Computed values

At the DFT-r2SCAN level, zircon-type HfSiO4 (-1% biaxial strain in the (100) plane) shows a volume of 10.6 Å³ per atom. When unstrained HfSiO4 (I41/amd) is measured, the volume is 10.73 Å³/atom (diffraction).
According to PET-OMAD-S+D3(BJ) (machine-learned potential), Li2MgI4 [Cmmm] has a lowest optical phonon at the zone centre (negative if imaginary) of 53.37 cm⁻¹.
According to DFT-HSE06, CoCu5 [Cmmm, no. 65] (at 5 GPa) has a net moment of 0.32 μB per atom.
At the a hybrid's calculation of manganese's light (HSE06 ΔSCF on r2SCAN+U's structure, scaled to measurement) level, CaBeF4 [I41/amd, no. 141] shows an energy of Mn²⁺'s emission of 2.63 eV.
According to DFT-PBEsol, CdGa4P4S [R3m] has a hole mass (harmonic mean over directions) of 0.231 m_e.
At the DFT-r2SCAN level, Ho2NiGe6 [Amm2, no. 38] shows an elastic constant (C11) of 162 GPa, an elastic constant (C12) of 49.8 GPa, an elastic constant (C13) of 47.6 GPa, an elastic constant (C22) of 178 GPa, an elastic constant (C23) of 52.8 GPa and an elastic constant (C33) of 202 GPa.
At the DFT-HSE06 level, a Sb atom occupying a Sn lattice site in Cd2Sn2AsP3 [C2, no. 5] shows a transition level above valence band (+1/0) of 0.97 eV and a transition level below conduction band (+1/0) of 0.00 eV.
At the DFT-r2SCAN level, RhAuZn2 [P4/mmm, no. 123] (remark: elastically unstable) shows an elastic constant (C11) of 174 GPa, an elastic constant (C12) of 180 GPa, an elastic constant (C13) of 127 GPa, an elastic constant (C33) of 252 GPa, an elastic constant (C44) of 69.8 GPa and an elastic constant (C66) of 87.8 GPa.
At the r2SCAN with HSE06 band edges level, a Li atom occupying a Sr lattice site in SrGaTaO5 [C2/c, no. 15] (in the growth that favours it most) shows a formation energy with Fermi level at valence band top (charge +2) of 1.77 eV, a formation energy with Fermi level at valence band top (charge 0) of 2.67 eV and a formation energy with Fermi level at valence band top (charge -1) of 3.88 eV.
At the r2SCAN+rVV10 level, Fm-3m Ag(100) on Fm-3m PbS(100) shows a shortest distance across of 2.69 Å and an interface dipole of 0.528 eV.
At the r2SCAN+rVV10 with HSE06 band edges level, Na2HgO2(110)/GaAs(110) shows a valence offset (film less substrate) of -2.78 eV and a conduction offset (film less substrate) of -1.30 eV.
According to r2SCAN+rVV10, ZnSe(110) covered by ZnGeN2(010) has a work of separation of 0.856 J/m², a shortest distance across of 2.00 Å and an interface dipole of 0.0294 eV.
At the r2SCAN+U+rVV10 level, TiTaF7 [I4mm, no. 107] shows a net moment of 0.00 μB per atom.
According to DFT-r2SCAN, BiSiF7 [P21, no. 4] has a bulk over shear modulus of 1.54, a longitudinal sound speed of 4.17 km/s, a transverse sound speed of 2.46 km/s, a mean sound speed of 2.73 km/s, a Debye temperature of 344 K and a minimum lattice thermal conductivity of 0.91 W/(m K).
According to r2SCAN+rVV10, a (110) slab of Ga2BiAs [P-4m2, no. 115] has a surface energy of 0.67 J/m².
According to DFT-r2SCAN, MgAu5Ge [P4/mmm, no. 123] has a calculated band gap with spin-orbit coupling of 0.00 eV.
At the DFT-r2SCAN level, Au5InSi [P4/mmm, no. 123] shows a plasma frequency of 7.25 eV, a rms Fermi velocity of 11.2 ×10⁵ m/s, a resistivity times mean free path of 10.8 ×10⁻¹⁶ Ω m², a lowest plasma frequency of 6.89 eV, a highest plasma frequency of 7.43 eV and a resistivity times mean free path along best axis of 10.3 ×10⁻¹⁶ Ω m².
According to DFT-r2SCAN, Mn2Ir5SnB2 [P4/mbm, no. 127] has a volume of 13.6 Å³ per atom.
At the evGW0@r2SCAN level, AgBS2 [Cc, no. 9] (at 4 GPa) shows a calculated band gap of 1.83 eV.
According to r2SCAN+U, Ca2BiNiO6 [P21/m, no. 11] has an elastic constant (C44) of 76.0 GPa, an elastic constant (C55) of 35.7 GPa, an elastic constant (C66) of 54.4 GPa, an elastic constant (C15) of -1.7 GPa, an elastic constant (C25) of -8.3 GPa and an elastic constant (C35) of 30.3 GPa.
According to r2SCAN+rVV10, HfCl4 [C2/c] has a mean Bader charge (Hf) of 2.45 e and a mean Bader charge (Cl) of -0.61 e.
At the DFT-r2SCAN level, Cu2CdGeSe3S [Cm] shows a lattice thermal conductivity in its best direction at 300 K by the Boltzmann equation in r2SCAN of 4.40 W/(m K).
At the RS-DDH level, 4H-GeC [P63mc, no. 186] (-4.5% uniaxial strain along [0001]) shows a calculated smallest direct gap of 3.484 eV.
According to r2SCAN with HSE06 band edges, interstitial O in BaAlNbO5 [C2/c] (in the growth that favours it most) (remark: further charges may be stable) has a formation energy with Fermi level in mid gap of 1.99 eV.